Comparing methods with experiment: lattice constant a

NiAs-type CoS (P63/mmc): calculated: PBEsol 3.302 Å; r2SCAN 3.299 Å | expt.: 3.37 Å (NiAs type, composition may deviate from nominal); 3.36 Å (NiAs type, basal-plane metal-metal distance); 3.374 Å (NiAs type)
Cs2ZrF6 (P-3m1): calculated: r2SCAN 6.397 Å; LDA 6.187 Å; PBEsol 6.341 Å | expt.: 6.41 Å (K2GeF6 type)
cubic perovskite BaPbO3: calculated: r2SCAN 4.292 Å; PBE 4.343 Å; PBEsol 4.293 Å; LDA 4.252 Å | expt.: 4.273 Å (cubic perovskite); 4.262 Å (cubic perovskite)
cristobalite-like GeSe2 (I-42d): calculated: PBEsol 5.787 Å; rVV10 5.71 Å; rev-vdW-DF2 5.713 Å | expt.: 5.731 Å (powder X-ray diffraction)
rock-salt YAs (Fm-3m): calculated: PBE 5.826 Å; r2SCAN 5.825 Å; PBEsol 5.749 Å | expt.: 5.786 Å (NaCl type); 5.796 Å (NaCl structure)
zinc-blende AlP: calculated: revPBE+D3 5.423 Å; B3LYP 5.518 Å; r2SCAN 5.479 Å; PBE0 5.476 Å; AM05 5.479 Å; HSE06 5.476 Å; PBE 5.506 Å; rVV10 5.52 Å | expt.: 5.463 Å (zincblende, 300 K)
corundum-type V2O3: calculated: r2SCAN 4.973 Å; PBEsol 4.775 Å; PBE 4.892 Å; PBE0 5.016 Å; SCAN 4.987 Å; r2SCAN+D3 4.937 Å; HSE06+D3 4.972 Å; BLYP 4.971 Å | expt.: 4.952 Å (corundum, 298 K); 4.954 Å (corundum, X-ray diffraction)
Sc2In (P63/mmc): calculated: r2SCAN 5.044 Å; PBE 5.048 Å; PBEsol 4.988 Å | expt.: 5.05 Å (powder)